formula; symmetry; system; functional; result; experiment
NiRuSi₂Zr; No. 119; -; DFT (PBEsol); "elastic stiffness c33 338.8 GPa; elastic stiffness c44 97.15 GPa; Poisson's ratio (Voigt–Reuss–Hill average) 0.285; longitudinal wave velocity of the polycrystalline aggregate 6.790 km/s; transverse wave speed cT in a polycrystalline solid 3.721 km/s; θD from elastic constants 508.9 K"; -
GaN₂Y; No. 156; -; DFT (PBEsol); "elastic stiffness c33 179.3 GPa; elastic stiffness c44 30.00 GPa; Poisson's ratio (Voigt–Reuss–Hill average) 0.369; longitudinal wave velocity of the polycrystalline aggregate 5.813 km/s; transverse wave speed cT in a polycrystalline solid 2.651 km/s; θD from elastic constants 363.8 K"; -
2H-tin disulfide; -; (0001) in-plane biaxial strain of +1%; PBE+D3(BJ); "elastic stiffness c33 28.76 GPa; elastic stiffness c44 12.09 GPa; strain energy Es 1.911 meV atom⁻¹; ⟨σ∥⟩ (tension positive) 1.381 GPa; Poisson's ratio (Voigt–Reuss–Hill average) 0.228"; unstrained SnS2 (2H (also labelled 1T), trigonal berndtite, P-3m1): C33 39 GPa (single crystal, 295 K, rho*v_L^2 from time-domain Brillouin scattering velocity)
HgSeTe₂Zn₂; No. 119; -; DFT (PBEsol); "elastic stiffness c33 67.44 GPa; elastic stiffness c44 28.15 GPa; Poisson's ratio (Voigt–Reuss–Hill average) 0.323; longitudinal wave velocity of the polycrystalline aggregate 3.460 km/s; transverse wave speed cT in a polycrystalline solid 1.771 km/s; θD from elastic constants 194.4 K"; -
BrIO₆Rb₂; No. 160; -; DFT (PBEsol); "elastic stiffness c33 31.34 GPa; elastic stiffness c44 15.79 GPa; largest normal-mode wavenumber at the simulation cell's Brillouin-zone center 774.5 cm-1; mixing energy relative to RbO₃Br and RbO₃I in the R3m structure 11.75 meV atom⁻¹; Poisson's ratio (Voigt–Reuss–Hill average) 0.223; longitudinal wave velocity of the polycrystalline aggregate 3.124 km/s"; -
xenotime-type lutetium phosphate; -; at 12 gigapascals; DFT (PBEsol); "elastic stiffness c33 446.4 GPa; elastic stiffness c44 90.26 GPa; Poisson's ratio (Voigt–Reuss–Hill average) 0.343; longitudinal wave velocity of the polycrystalline aggregate 6.780 km/s; transverse wave speed cT in a polycrystalline solid 3.314 km/s; θD from elastic constants 502.4 K"; LuPO4 (I41/amd) at ambient pressure: C33 382 GPa (Brillouin scattering), C44 84.6 GPa (Brillouin scattering), Poisson's ratio 0.31 (Hill average of elastic constants measured by Brillouin scattering), longitudinal speed of sound 6.4 km/s (as a Hill average, from the elastic constants), transverse speed of sound 3.35 km/s (as a Hill average, from the elastic constants), Debye temperature 495.1 K (single crystal, from elastic constants)
Al₅Ti₂W; No. 123; -; DFT (PBEsol); "elastic stiffness c33 209.4 GPa; elastic stiffness c44 96.79 GPa; Poisson's ratio (Voigt–Reuss–Hill average) 0.274"; -
Nb2VCN2; I4mm; -; DFT (PBEsol); "elastic stiffness c33 686.7 GPa; elastic stiffness c44 106.2 GPa; Drude plasma energy ħω_p averaged over directions 6.920 eV; intraband plasma frequency ωp (E ∥ ab) 7.577 eV; Drude plasma energy ħω_p along the c axis 5.370 eV; directionally averaged resistivity–mean free path product 5.459 10⁻¹⁶ Ω m²"; -
KS₂Y; No. 166; -; DFT (PBEsol); "elastic stiffness c33 77.52 GPa; elastic stiffness c44 28.96 GPa; Poisson's ratio (Voigt–Reuss–Hill average) 0.236; longitudinal wave velocity of the polycrystalline aggregate 5.237 km/s; transverse wave speed cT in a polycrystalline solid 3.077 km/s; θD from elastic constants 347.4 K"; -
ThCr2Si2-type Co₂ScSi₂; -; -; DFT (PBEsol); "elastic stiffness c33 300.0 GPa; elastic stiffness c44 101.0 GPa; Poisson's ratio (Voigt–Reuss–Hill average) 0.263; longitudinal wave velocity of the polycrystalline aggregate 7.394 km/s; transverse wave speed cT in a polycrystalline solid 4.195 km/s; θD from elastic constants 586.6 K"; -
NbTa2C3; P-3m1; -; DFT (PBEsol); "elastic stiffness c33 579.3 GPa; elastic stiffness c44 269.3 GPa; Drude plasma energy ħω_p averaged over directions 7.541 eV; intraband plasma frequency ωp (E ∥ ab) 7.576 eV; Drude plasma energy ħω_p along the c axis 7.470 eV; directionally averaged resistivity–mean free path product 7.426 10⁻¹⁶ Ω m²"; -
boron nitride; No. 187; (0001) in-plane biaxial strain of +3%; rev-vdW-DF2; "elastic stiffness c33 33.66 GPa; elastic stiffness c44 20.20 GPa; strain energy Es 49.58 meV atom⁻¹; ⟨σ∥⟩ (tension positive) 27.98 GPa; Poisson's ratio (Voigt–Reuss–Hill average) 0.140"; BN (cubic, F-43m): Poisson's ratio 0.121 (298 K, isotropic aggregate average from single-crystal elastic constants)
Mg₃O₄Zn; No. 139; (001) in-plane biaxial strain of +3.6%; DFT (PBEsol); "elastic stiffness c33 324.0 GPa; elastic stiffness c44 125.8 GPa; strain energy Es 18.89 meV atom⁻¹; ⟨σ∥⟩ (tension positive) 8.626 GPa; Poisson's ratio (Voigt–Reuss–Hill average) 0.217; longitudinal wave velocity of the polycrystalline aggregate 7.775 km/s"; -
LaScO3; P-6m2; -; DFT (PBEsol); "elastic stiffness c33 344.7 GPa; elastic stiffness c44 23.46 GPa; Poisson's ratio (Voigt–Reuss–Hill average) 0.355; longitudinal wave velocity of the polycrystalline aggregate 6.282 km/s; transverse wave speed cT in a polycrystalline solid 2.974 km/s; θD from elastic constants 378.1 K"; -
beryllium; No. 194; -; DFT (PBEsol); "elastic stiffness c33 380.1 GPa; elastic stiffness c44 165.4 GPa; Poisson's ratio (Voigt–Reuss–Hill average) 0.053; longitudinal wave velocity of the polycrystalline aggregate 13.27 km/s; transverse wave speed cT in a polycrystalline solid 9.118 km/s; θD from elastic constants 1487 K"; C33 336.4 GPa (single crystal, 298 K, adiabatic), C44 163 GPa (hcp, 298 K), Poisson's ratio 0.08 (I-70A commercial grade), longitudinal speed of sound 12.89 km/s (isotropic), transverse speed of sound 8.88 km/s (isotropic), Debye temperature 1000 K (hcp, moderate-temperature value)
InAlN2; P3m1; +1.6% biaxial strain in the (0001) plane; DFT (PBEsol); "elastic stiffness c33 301.2 GPa; elastic stiffness c44 65.05 GPa; strain energy Es 6.219 meV atom⁻¹; ⟨σ∥⟩ (tension positive) 4.768 GPa; Poisson's ratio (Voigt–Reuss–Hill average) 0.284; longitudinal wave velocity of the polycrystalline aggregate 6.810 km/s"; -
MoNbP₃Ta; No. 156; -; DFT (PBEsol); "elastic stiffness c33 445.3 GPa; elastic stiffness c44 200.6 GPa; Drude plasma energy ħω_p averaged over directions 3.488 eV; intraband plasma frequency ωp (E ∥ ab) 3.532 eV; Drude plasma energy ħω_p along the c axis 3.397 eV; directionally averaged resistivity–mean free path product 17.88 10⁻¹⁶ Ω m²"; -
ScAlAs2; P3m1; -; DFT-LDA; "elastic stiffness c33 95.37 GPa; elastic stiffness c44 8.38 GPa; Poisson's ratio (Voigt–Reuss–Hill average) 0.400; longitudinal wave velocity of the polycrystalline aggregate 4.766 km/s; transverse wave speed cT in a polycrystalline solid 1.949 km/s; θD from elastic constants 225.5 K"; -
Ga₂PSb; No. 122; -; DFT (PBEsol); "elastic stiffness c33 102.4 GPa; elastic stiffness c44 52.47 GPa; Poisson's ratio (Voigt–Reuss–Hill average) 0.244; estimated Vickers hardness (empirical correlation) 6.176 GPa; longitudinal wave velocity of the polycrystalline aggregate 4.876 km/s; transverse wave speed cT in a polycrystalline solid 2.838 km/s"; -
wurtzite ZnO; P63mc; -1.5% biaxial strain in the (0001) plane; DFT (PBEsol); "elastic stiffness c33 246.9 GPa; elastic stiffness c44 32.42 GPa; strain energy Es 4.299 meV atom⁻¹; ⟨σ∥⟩ (tension positive) -3.213 GPa; Poisson's ratio (Voigt–Reuss–Hill average) 0.387; longitudinal wave velocity of the polycrystalline aggregate 5.962 km/s"; "unstrained ZnO (P63mc): longitudinal speed of sound 6.4 km/s (300 K); unstrained ZnO (hexagonal (6mm), P63mc): C44 42.5 GPa (single crystal); unstrained ZnO (hexagonal, P63mc): C33 209.5 GPa; unstrained ZnO (wurtzite, P63mc): Poisson's ratio 0.356 (single crystal, average computed from measured stiffnesses)"
scheelite-type calcium molybdate; -; -; DFT (PBEsol); "elastic stiffness c33 126.8 GPa; elastic stiffness c44 32.93 GPa; Poisson's ratio (Voigt–Reuss–Hill average) 0.306; longitudinal wave velocity of the polycrystalline aggregate 5.500 km/s; transverse wave speed cT in a polycrystalline solid 2.907 km/s; θD from elastic constants 413.7 K"; C33 126 GPa (single crystal, 293 K), C44 36.9 GPa (single crystal, 293 K), Poisson's ratio 0.291 (293 K, Hill average from single-crystal elastic constants), longitudinal speed of sound 5.634 km/s (293 K, Hill average from single-crystal elastic constants), transverse speed of sound 3.06 km/s (293 K, Hill average from single-crystal elastic constants), Debye temperature 432.8 K (298 K, from elastic constants, Hill average from single-crystal elastic constants, ultrasonic pulse)
Al₂TaZr; No. 123; -; DFT (r2SCAN); "elastic stiffness c33 192.9 GPa; elastic stiffness c44 118.0 GPa; Drude plasma energy ħω_p averaged over directions 5.337 eV; intraband plasma frequency ωp (E ∥ ab) 5.364 eV; Drude plasma energy ħω_p along the c axis 5.284 eV; directionally averaged resistivity–mean free path product 11.81 10⁻¹⁶ Ω m²"; -
Mo₃N₄Nb; No. 187; -; DFT (PBEsol); "elastic stiffness c33 782.0 GPa; elastic stiffness c44 252.4 GPa; Poisson's ratio (Voigt–Reuss–Hill average) 0.236; longitudinal wave velocity of the polycrystalline aggregate 8.687 km/s; transverse wave speed cT in a polycrystalline solid 5.103 km/s; θD from elastic constants 781.4 K"; -
HfWNb2N4; P-6m2; -; DFT (r2SCAN); "elastic stiffness c33 606.0 GPa; elastic stiffness c44 155.3 GPa; Poisson's ratio (Voigt–Reuss–Hill average) 0.264; longitudinal wave velocity of the polycrystalline aggregate 6.974 km/s; transverse wave speed cT in a polycrystalline solid 3.947 km/s; θD from elastic constants 592.5 K"; -